First-principles data

r2SCAN+rVV10 run on C11H15BINO4 [P21] finished: Bader partial charge averaged over C sites = 0.11 e, Bader partial charge averaged over H sites = 0.20 e, Bader partial charge averaged over B sites = 2.31 e, Bader partial charge averaged over O sites = -1.37 e, Bader partial charge averaged over N sites = -1.09 e, Bader partial charge averaged over I sites = 0.09 e
r²SCAN run on Y6SnP3S2 [C2/m, monoclinic] finished: distance between the nearest yttrium and phosphorus atoms = 2.76 Å, distance between the nearest yttrium and sulfur atoms = 2.83 Å, distance between the nearest yttrium and tin atoms = 2.97 Å
r²SCAN run on ordered Sr2Ga0.5Al0.5 [P4/mmm, tetragonal] finished: interband contribution to ε_2 at 0.5 eV = 44, interband contribution to ε_2 at 0.75 eV = 44, interband contribution to ε_2 at 1 eV = 31, interband contribution to ε_2 at 1.25 eV = 19, interband contribution to ε_2 at 1.5 eV = 15, interband contribution to ε_2 at 2 eV = 7.4
r2SCAN+rVV10 run on C14H12Cl2N2O2Os [C2/c, monoclinic] finished: chlorine electric field gradient (V_zz) = 21.6 ×10²¹ V/m², η_Q(Cl) = 0.05, absolute value of eQV_zz/h at the chlorine nucleus = 42.8 MHz, highest Cl NQR frequency = 21.4 MHz
r²SCAN run on Ti2AlC MAX phase [P63/mmc, hexagonal], Ir as a dilute alloying solute (remark: it replaces Al) finished: dissolution energy at saturation = 1.76 eV, volume change = -5.0 Å³ per solute atom
HSE run on SnGe3S2Te2 [Pm], Pb substituting for Ge (next to 1 S), 1 in 12 finished: calculated max. energy gap near E_F = 0.391 eV, calculated ε(lowest unoccupied) − ε(highest occupied) = 0.391 eV
r²SCAN run on Ac2CuUS6 [C2/m, monoclinic] finished: formation energy relative to the convex hull = 101 meV/atom, atomization energy per atom = 5.24 eV/atom, density ρ = 6.51 g cm⁻³, ΔE_f with SOC = -1.834 eV/atom
r2SCAN and r2SCAN+rVV10 run on Al3AsTe3 [Cm, monoclinic] (remark: signs depend on the cell's orientation) finished: Pockels tensor component r42 (electronic part) = 2.82 pm/V, Pockels tensor component r23 (electronic part) = 2.88 pm/V, Pockels tensor component r31 (electronic part) = 1.90 pm/V, Pockels tensor component r53 (electronic part) = 1.88 pm/V, Pockels tensor component r21 (electronic part) = 1.35 pm/V, Pockels tensor component r62 (electronic part) = 1.31 pm/V
r²SCAN run on SrPt3Zn2 [P6/mmm] finished: G = 64.8 GPa, modulus of elasticity = 168 GPa, negative ratio of transverse to axial strain = 0.29, density ρ = 12.3 g cm⁻³, bulk modulus = 134 GPa, universal anisotropy index A^U = 0.04
r2SCAN+U run on BiCrO4 [Fddd, orthorhombic] finished: DOS at the Fermi level (SOC included) = 0.13 per eV per atom
r2SCAN+U run on double perovskite Ca2FeMoO6 (001) surface, Ca2O2-terminated, with 2 O beneath, from the bulk band edges finished: surface electron affinity (EA) = 2.1 eV
HSE run on BaAu2P4 [Fddd, orthorhombic] finished: atomic volume = 23 Å3/atom; vs measured: volume 22.54 Å³/atom (293 K, diffraction)
r²SCAN run on Ba2HgPSb (010) surface [P21/m, monoclinic], 11.7 Å film finished: surface electron affinity (EA) = 3.0 eV
GGA-PBEsol run on wurtzite CdSe finished: lowest optical phonon frequency at Γ (imaginary shown as negative) = 29.81 cm^-1, orientation-averaged phonon thermal conductivity at room temperature = 7.525 W/(m·K), in-plane (⊥ c) lattice thermal conductivity at room temperature = 7.212 W/(m·K), c-axis lattice thermal conductivity at room temperature = 8.151 W/(m·K), mean κ_lat of the monoisotopic crystal at room temperature = 7.721 W/(m·K); vs measured: thermal conductivity 9 W/(m K) (300 K, approximate), thermal conductivity 6.2 W/(m K) (hexagonal, point group 6mm, single crystal, in the basal plane, 293 K), thermal conductivity 6.9 W/(m K) (hexagonal, single crystal, along c)
r²SCAN run on Co2CrGe Heusler alloy finished: interband contribution to ε_2 at 0.5 eV = 18, interband contribution to ε_2 at 0.75 eV = 22, interband contribution to ε_2 at 1 eV = 21, interband contribution to ε_2 at 1.25 eV = 14, interband contribution to ε_2 at 1.5 eV = 12, interband contribution to ε_2 at 2 eV = 18
r²SCAN run on Cu3Ag [C2/m] finished: n(Cu 3d) per atom summed over filled states = 9.8, normalized first moment of the occupied Cu 3d projected density of states about E_F = -2.82 eV, n(Ag 4d) per atom summed over filled states = 9.8, normalized first moment of the occupied Ag 4d projected density of states about E_F = -5.24 eV
PET-OMAD-S (machine-learned potential) run on MgPb7S8 [C2/m, monoclinic] finished: bulk modulus = 52 GPa
r2SCAN+U shifted to the HSE06 gap run on BaCo2(AsO4)2 [R-3, rhombohedral] finished: refractive index for 589 nm light polarised normal to the c axis = 1.89, n_c(589 nm) = 1.86
r²SCAN run on Ti2TaIr3 [Pmma, orthorhombic] finished: distance between the nearest titanium and iridium atoms = 2.64 Å, distance between the nearest tantalum and iridium atoms = 2.71 Å
r2SCAN+rVV10 with HSE06 band edges run on TiN(100) (Fm-3m) contact to ZnSnAs2(100) (I-42d) (remark: this method failed a lab check: a barrier's change between two metals on one substrate) finished: electron barrier height = 0.113 eV, hole barrier height = 0.530 eV
r²SCAN run on TiCrSi4 [P2, monoclinic] finished: single-crystal elastic constant C44 = 126 GPa, single-crystal elastic constant C55 = 153 GPa, single-crystal elastic constant C66 = 131 GPa, single-crystal elastic constant C15 = -5.3 GPa, single-crystal elastic constant C25 = 1.0 GPa, single-crystal elastic constant C35 = -3.0 GPa
r2SCAN+U+rVV10 run on C4H8MnN2O6 [C2/c, monoclinic] (remark: without LO-TO splitting) finished: maximum zone-center phonon frequency (no LO-TO splitting) = 3342 cm^-1
HSE06+D3 run on AgAlP2Se5S [P1, triclinic] finished: density ρ = 4.417 g cm⁻³, mean nearest-neighbor separation = 2.251 Å, cell length a = 6.264 Å, length of lattice vector b = 6.266 Å, lattice parameter c = 7.134 Å, mean Al-site bond distance (CN = 6) = 2.547 Å
r2SCAN+rVV10 run on NbI5 [P21/c, monoclinic] finished: ΔE_f = -0.5 eV/atom; vs measured: NbI5 (phase not stated): formation enthalpy -268.6 kJ/mol (298 K)
HSE run on Cs4Ca2Te3S [Cm] finished: calculated band gap = 3.0 eV
r²SCAN run on TlPbCu2F8 [I-4] finished: net magnetic moment μ = 0.1 μB/atom
r2SCAN+U+rVV10 run on CoSbO3 [P-3, trigonal] finished: ΔE_f = -1.4 eV/atom
r²SCAN run on Sc4SbAsSe2 [P2/m] finished: density of states at the Fermi energy = 0.46 per eV per atom
r²SCAN run on bixbyite Y2O3, interstitial zinc diffusion, q=+2 finished: 3D migration barrier = 0.72 eV
r²SCAN run on NbRh3Ga2 [P4/mmm, tetragonal] (remark: metallic, and in good metals electrons carry most of the heat) finished: electronic thermal conductivity from the Wiedemann–Franz law at room temperature = 69 W/(m·K), bulk modulus divided by modulus of rigidity = 2.18, longitudinal sound velocity = 5.88 km/s, transverse elastic wave velocity v_t = 3.14 km/s, mean sound speed = 3.50 km/s, Debye temperature = 431 K, minimum lattice thermal conductivity = 1.2 W/(m·K)
HSE run on Er3CuSnS7 [P63], F on S's site, site 6c at 0.12 0.26 0.59 (remark: 4f levels left out) finished: transition level ε(+/−) measured from the VBM = 1.97 eV, transition level ε(+/−) measured down from the CBM = 0.52 eV
r²SCAN run on ZnSe [R3m, rhombohedral] finished: Froehlich coupling parameter of the electron polaron = 0.381, polaronic binding energy of a conduction electron = 12 meV, e⁻ polaron eff. mass = 0.14 m_0, hole polaron coupling constant (Froehlich alpha) = 0.880, hole polaron stabilization energy = 27 meV, m_pol (holes) = 0.95 m_0